Simulation summary

[DFT (r2SCAN)] Ni₂AgSn in Ama2, P = 8 GPa: lattice parameter along the a axis = 4.348 Å, b = 9.552 Å, lattice constant c = 5.329 Å, density ρ = 10.32 g/cm³, mean nearest-neighbor separation = 2.564 Å, minimum distance from Sn to its nearest neighbors = 2.559 Å
[DFT (PBEsol)] Co3CuAl4 in P4/mmm: lattice parameter along the a axis = 2.824 Å, lattice constant c = 11.69 Å, density ρ = 6.207 g/cm³, mean nearest-neighbor separation = 2.458 Å
[DFT (PBEsol)] MnFe₃Si₈ in P4/mmm, As-on-Si substitution (AsSi) (site 1 of 4), with 6.25% arsenic: lattice parameter along the a axis = 2.701 Å, lattice constant c = 20.40 Å, ⟨d⟩ from the doped site to its 5 NNs = 2.371 Å, volume change per atom = 0.854 %
[DFT (r2SCAN)] Y3PtAu2In3 in P31m: lattice parameter along the a axis = 7.732 Å, lattice constant c = 3.892 Å
[hybrid DFT (HSE06)] In4Te3 in Pnnm: lattice parameter along the a axis = 13.126 Å, b = 15.170 Å, lattice constant c = 4.578 Å; vs experiment: a = 12.756, b = 15.63, c = 4.441 Å (diffraction, on the paper's own axes)
[DFT (r2SCAN)] MgPd₃O₆ in Cmmm, Li-on-Mg substitution (LiMg), 1 out of 4: lattice parameter along the a axis = 7.104 Å, b = 9.944 Å, lattice constant c = 3.095 Å, ⟨d⟩ from the doped site to its 8 NNs = 2.322 Å, volume change per atom = -0.256 %
[hybrid DFT (HSE06)] AgSe₃I in Pmna, S-on-Se substitution (SSe) (3-fold site), 1 out of 24: lattice parameter along the a axis = 14.93 Å, b = 5.103 Å, lattice constant c = 8.226 Å, ⟨d⟩ from the doped site to its 3 NNs = 2.369 Å, volume change per atom = -0.397 %
[revPBE] calomel (HgCl) (remark: it relaxed far from the starting structure): lattice parameter along the a axis = 5.548 Å, lattice constant c = 11.249 Å; vs experiment: a = 4.478, c = 10.91 Å (diffraction)
[DFT (r2SCAN)] HfIrGa₅ in P4/mmm: lattice parameter along the a axis = 4.219 Å, lattice constant c = 6.628 Å, density ρ = 10.13 g/cm³, mean nearest-neighbor separation = 2.617 Å
[r²SCAN+D3(BJ)] ordered SnS₁.₅Se₀.₅ in P3m1, Br-on-S substitution (BrS) (site 1 of 3), 1 out of 12: lattice parameter along the a axis = 3.727 Å, lattice constant c = 12.13 Å, ⟨d⟩ from the doped site to its 3 NNs = 2.861 Å, volume change per atom = 2.005 %
[DFT (r2SCAN)] CaRu2Ga3 in Cmcm: lattice parameter along the a axis = 9.626 Å, b = 7.770 Å, lattice constant c = 5.786 Å
[DFT (PBEsol)] ordered In₀.₅Al₀.₅P in P3m1: lattice parameter along the a axis = 4.001 Å, lattice constant c = 13.17 Å, density ρ = 3.706 g/cm³, mean nearest-neighbor separation = 2.425 Å
[HSE06+D3] C₂H₆Zn in P2₁/c, P = 6 GPa: lattice parameter along the a axis = 3.502 Å, b = 6.355 Å, lattice constant c = 6.658 Å, density ρ = 2.427 g/cm³, mean nearest-neighbor separation = 1.181 Å, minimum distance from Zn to its nearest neighbors = 1.925 Å; vs experiment: C2H6Zn (P21/c): a = 7.457 Å (single crystal, 150 K, single-crystal X-ray diffraction, on the paper's own axes)
[DFT (r2SCAN)] YSc₂In₃Te₆ in C2/m: lattice parameter along the a axis = 7.443 Å, b = 12.88 Å, lattice constant c = 8.379 Å, density ρ = 5.580 g/cm³, mean nearest-neighbor separation = 3.069 Å, interaxial angle β in the conventional cell = 107.2 deg
[DFT (r2SCAN)] RhPtCu₂ in P4/mmm, Ni-on-Pt substitution (NiPt), 1 out of 8: lattice parameter along the a axis = 3.836 Å, lattice constant c = 3.537 Å, ⟨d⟩ from the doped site to its 12 NNs = 2.598 Å, volume change per atom = -0.891 %
[hybrid DFT (HSE06)] Ca4N2ClI in P-6m2, at 8 GPa: lattice parameter along the a axis = 3.605 Å, lattice constant c = 13.33 Å, density ρ = 3.882 g/cm³, mean nearest-neighbor separation = 2.544 Å, minimum distance from Ca to its nearest neighbors = 2.394 Å, longest Ca bond length in the first coordination shell = 2.395 Å
[BLYP] Cs₂AgF₄ in Cmce: lattice parameter along the a axis = 14.622 Å, b = 6.752 Å, lattice constant c = 6.752 Å
[rev-vdW-DF2] ordered GeSe₀.₅Te₀.₅, 2D sheet: lattice parameter along the a axis = 3.914 Å, mean nearest-neighbor separation = 2.679 Å, z_max − z_min of the atomic positions = 5.353 Å
[hybrid DFT (HSE06)] CaMgPH in R3̄m, (0001) biaxial strain, ε = +2%: lattice parameter along the a axis = 4.280 Å, lattice constant c = 28.81 Å, density ρ = 2.101 g/cm³, mean nearest-neighbor separation = 2.281 Å, minimum distance from P to its nearest neighbors = 2.556 Å, longest P bond length in the first coordination shell = 2.556 Å
[DFT (r2SCAN)] ScNi₂Pt₂Au in Imm2: lattice parameter along the a axis = 4.864 Å, b = 5.292 Å, lattice constant c = 6.965 Å, density ρ = 13.88 g/cm³, mean nearest-neighbor separation = 2.592 Å, minimum distance from Sc to its nearest neighbors = 2.896 Å
[DFT (r2SCAN)] La₂Cu₂AlInGa₄ in Pmm2, (100) biaxial strain, ε = -1.5%: lattice parameter along the a axis = 4.336 Å, b = 4.250 Å, lattice constant c = 10.56 Å, density ρ = 7.042 g/cm³, mean nearest-neighbor separation = 2.587 Å, minimum distance from Ga to its nearest neighbors = 2.370 Å
[r²SCAN+D3(BJ)] W5S7Se3 in Cm, Te substituting for Se (site 3 of 3), 1 in 9: lattice parameter along the a axis = 12.87 Å, b = 3.215 Å, lattice constant c = 14.57 Å, ⟨d⟩ from the doped site to its 3 NNs = 2.700 Å, volume change per atom = 1.219 %
[DFT (r2SCAN)] Ca₂RhIr₃Sn₄ in C222: lattice parameter along the a axis = 6.259 Å, b = 6.269 Å, lattice constant c = 10.93 Å
[DFT (PBEsol)] TiNbMn₄ in P3̄m1: lattice parameter along the a axis = 4.717 Å, lattice constant c = 7.753 Å, density ρ = 8.015 g/cm³, mean nearest-neighbor separation = 2.456 Å
[hybrid DFT (HSE06)] InGaO₃ in P6₁, ε_[0001] = -2%, uniaxial: lattice parameter along the a axis = 6.087 Å, lattice constant c = 14.91 Å, density ρ = 4.843 g/cm³, mean nearest-neighbor separation = 1.880 Å, minimum distance from O to its nearest neighbors = 1.818 Å, longest O bond length in the first coordination shell = 1.889 Å
[BEEF-vdW] Na2B8O13 in P21/c: lattice parameter along the a axis = 8.560 Å, b = 18.023 Å, lattice constant c = 6.624 Å, unit-cell angle β = 94.10 deg
[DFT (r2SCAN)] Y8SiSe3S4 in R-3m, Cl substituting for Se, 1 in 6: lattice parameter along the a axis = 8.007 Å, lattice constant c = 19.60 Å, ⟨d⟩ from the doped site to its 6 NNs = 2.993 Å, volume change per atom = -0.278 %
[DFT (r2SCAN)] AuAl in P4/nmm: lattice parameter along the a axis = 3.565 Å, lattice constant c = 5.265 Å, density ρ = 11.11 g/cm³, mean nearest-neighbor separation = 2.571 Å, mean interatomic distance between gold and its 6 nearest neighbouring atoms = 2.661 Å; vs experiment: AuAl (distorted MnP (B31) type, P21/m): density 11 g/cm³ (X-ray density, Guinier X-ray diffraction)
[DFT (r2SCAN)] NiAs-type BaO: lattice parameter along the a axis = 3.787 Å, lattice constant c = 6.616 Å
[DFT (r2SCAN)] Ni₂CuAl₃ in Cmmm, P = 5 GPa: lattice parameter along the a axis = 4.032 Å, b = 12.11 Å, lattice constant c = 2.886 Å, density ρ = 6.175 g/cm³, mean nearest-neighbor separation = 2.458 Å, minimum distance from Al to its nearest neighbors = 2.450 Å
[PBE0] LaIr₃ in R3̄m: lattice parameter along the a axis = 5.364 Å, lattice constant c = 26.492 Å; vs experiment: a = 5.32, c = 26.34 Å (rhombohedral PuNi3 type, hexagonal setting, diffraction)
[DFT (r2SCAN)] BaMgCu₂ in P6₃/mmc, Mn-on-Cu substitution (MnCu), 1 out of 16: lattice parameter along the a axis = 4.559 Å, lattice constant c = 11.22 Å, ⟨d⟩ from the doped site to its 6 NNs = 2.726 Å, volume change per atom = 1.441 %